DFT results

[PBEsol] hcp Ba (P63/mmc): calculated band gap = 0.00 eV [measured: Ba (bcc, Im-3m): band gap = 0 eV (a metal, no gap)]
[PBE] GeSi3 (P3m1, no. 156): calculated band gap = 0.50 eV
[HSE06] cubic K3Bi: calculated band gap = 0.82 eV
[r2SCAN] Cs4I3Cl (P4/mmm): calculated band gap = 4.48 eV
[PBE] InAl3N4 (Pm, no. 6), using the GaAl3N4 cell parameters: calculated band gap = 2.41 eV
[HSE06] InTeI (P63mc): calculated band gap = 1.80 eV
[DD-r²SCANH] gamma-Ca2SiO4: calculated band gap = 7.87 eV
[HSE06] Li2MgTi3O8 (R3m): calculated band gap = 4.09 eV
[HSE06] LiCuSe (P4/nmm, no. 129): calculated band gap = 1.76 eV
[GW (G0W0 from PBE)] cubic Rb2S: calculated band gap = 3.59 eV
[r²SCANh] LuTaO4 (I41md): calculated band gap = 4.79 eV
[HSE06] Ba2CePtO6 (Fm-3m): calculated band gap = 3.16 eV
[HSE06@PBE] Cs2Au2Br5Cl (Fmm2, no. 42), (001) biaxial strain, ε = -3% (remark: doubtful: the step to a band edge, which was taken from another method's bands, may not hold here): calculated band gap = 0.84 eV
[r2SCAN] KSi(CN2)N (Pca21, no. 29): calculated band gap = 4.50 eV
[HSE06] NaLuO2 (R-3m, no. 166): calculated band gap = 5.69 eV
[r2SCAN] LiAgSe (P4/nmm, no. 129): calculated band gap = 1.09 eV
[HSE06] RbZn4As3 (P63/mmc, no. 194): calculated band gap = 0.68 eV [measured: RbZn4As3 (P4/mmm): band gap = 0.58 eV (polycrystal, Arrhenius fit of intrinsic resistivity above 595 K)]
[HSE06] LiZnPS4 (I-4, no. 82), external pressure of 1.5 GPa: calculated band gap = 3.72 eV [measured: LiZnPS4 (I-4) at ambient pressure: optical gap = 3.38 eV (at an unstated temperature)]
[rev-vdW-DF2] BN (Fmm2), +1.5% biaxial strain in the (010) plane: calculated band gap = 3.31 eV [measured: unstrained BN (h-BN, P63/mmc): band gap = 6.1 eV]
[GW (G0W0 from PBE)] LiBGeO4 (I-4, no. 82), external pressure of 3 GPa: calculated band gap = 7.66 eV
[r2SCAN] hexagonal NiS, uniaxial ε_[1-100] = -2.4%, ε⊥ = 0: calculated band gap = 0.00 eV [measured: unstrained NiS (hexagonal NiAs-type, low-temperature phase, P63/mmc): band gap = 0.15 eV (single crystal, optical reflectivity)]
[HSE06] Cs2CaCl4 (I4/mmm, no. 139): calculated band gap = 6.52 eV
[HSE06] ScSiO2(PO4) (P1): calculated band gap = 7.01 eV
[B3LYP] In2GaAlN4 (P-42m, no. 111): calculated band gap = 2.30 eV
[an optimally tuned hybrid with spin-orbit coupling] HfSnO4 (Cmmm, no. 65): calculated band gap = 4.93 eV
[HSE06] CsRbKAs7 (P1, no. 1): calculated band gap = 2.34 eV
[r2SCAN] CdAg (Pm-3m): calculated band gap = 0.00 eV [measured: band gap = 0 eV (metallic, no gap)]
[HSE06] Tl2GeCl4 (Aea2, no. 41): calculated band gap = 3.74 eV
[RPBE] rock-salt KI, external pressure of 4 GPa: calculated band gap = 4.74 eV [measured: KI (rocksalt, Fm-3m) at ambient pressure: band gap = 6.0 eV]
[r2SCAN] YAcSe2 (R3m, no. 160): calculated band gap = 0.00 eV
[r²SCAN+D4] CdGa2Ge2Te2Br2 (P-3m1, no. 164): calculated band gap = 1.05 eV
[r2SCAN] MoW2O9 (Cmmm): calculated band gap = 0.56 eV